First-principles data

formula	symmetry	case	theory	remark	calculated band gap [eV]	measured
Sr2ScUS6	P2_1/c	-	DFT (r2SCAN)	-	1.34	-
LiCo2GaO4	I-42m	-	HISS	not the ground state	3.97	-
LaZn4Ga2	Cmmm	at 20 gigapascals	DFT-PBEsol	-	0.00	-
InGa3Al4N8	P3m1	at 12 gigapascals	hybrid DFT (HSE06)	-	2.76	-
BaZrN2	P4/nmm	-	HSEsol	-	1.99	band gap = 1.97 eV (polycrystal, optical absorption edge)
Pb6CdSe7	I4/mmm	(110) in-plane biaxial strain of -1%	ωB97X	doubtful: the k-mesh, or the interpolation on it, may be too coarse	7.54	-
NaLi3Nb4O12	Im-3	-	hybrid DFT (HSE06)	-	3.81	-
Cu6Zn5Al	Cmmm	-	DFT (r2SCAN)	-	0.00	-
orthorhombic Ag2SO4	Fddd	-	evGW@r2SCAN	-	3.88	optical gap = 3.86 eV (at room temperature, by diffuse reflectance, on a polycrystalline sample)
orthorhombic ZnTa2O6	-	-	r2SCANh	-	5.23	band gap = 4.36 eV
TiTa2Nb6	P-31m	-	DFT (r2SCAN)	-	0.00	-
TaNb2WC4	R-3m	R-3m atomic arrangement with 40% mixed pairs	hybrid DFT (HSE06)	-	0.00	-